DFT results

[a test of r2SCAN's magnetic order (no splitting calculated)] MgCrS2 in C2/c, #15: average altermagnetic splitting ⟨ΔE⟩ from HSE06 = 0.000 eV
[r2SCAN] Pd3Ag2Au3 in Immm, #71: number of electrons in occupied 4d states per Pd atom = 9.5, Pd 4d-band center vs. EF (occupied states) = -2.00 eV, number of electrons in occupied 4d states per Ag atom = 9.9, Ag 4d-band center vs. EF (occupied states) = -4.38 eV, number of electrons in occupied 5d states per Au atom = 9.7, Au 5d-band center vs. EF (occupied states) = -3.97 eV
[r2SCAN+rVV10] Zn4InSe5 in R3m: ⟨q_Bader⟩(Zn) = 0.82 e, ⟨q_Bader⟩(In) = 0.82 e, ⟨q_Bader⟩(Se) = -0.82 e
[LC-ωPBE] perovskite barium zirconium sulfide in Pnma, #62, on the r2SCAN+rVV10 structure: calculated band gap = 6.33 eV [observed: band gap 1.88 eV (powder, diffuse reflectance)]
[r2SCAN+rVV10] C8H8I2 in P2_1/c, #14: principal EFG component Vzz at the I site = 99.2 ×10²¹ V/m², (Vxx − Vyy)/Vzz at the I site = 0.09, magnitude of CQ(I) = 1650 MHz, highest-frequency I NQR line = 494 MHz
[r2SCAN] C6H11N9O10 in P2_1, #4, O 1s core level, reference: IrO2, in space group 136: initial-state contribution to the core-level shift = -1.64 eV, core-level shift due to final-state effects = 2.72 eV
[r2SCAN+U] LiCd2CrF8 in Cmmm, #65: volume per atom = 13.1 A^3/atom
[r2SCAN] strontium nickelate (SrNiO3) in P6_3mc, #186: electron effective mass m* = 1.59 mₑ
[r2SCAN] Li2PbO3 in C2/c: volume per atom = 10.7 A^3/atom
[r2SCANh] LaAgTi2O6 in R32, #155: calculated band gap = 2.66 eV
[r2SCAN+SOC] platinum(II) bromide (PtBr2) in R-3m, #166: SOC-induced valence-band spin splitting = 0.00 meV, valence-band spin-splitting constant = 0.00 eV Å, magnitude of the conduction-band spin splitting = 0.00 meV, linear spin-splitting coefficient of the conduction band = 0.00 eV Å
[HSE06] ferroelectric lithium niobate in R3c, #161, point defect Cl_O (remark: further charges may be stable): (+1/0) charge transition level above the VBM = 4.30 eV, (+1/0) charge transition level below the CBM = 0.82 eV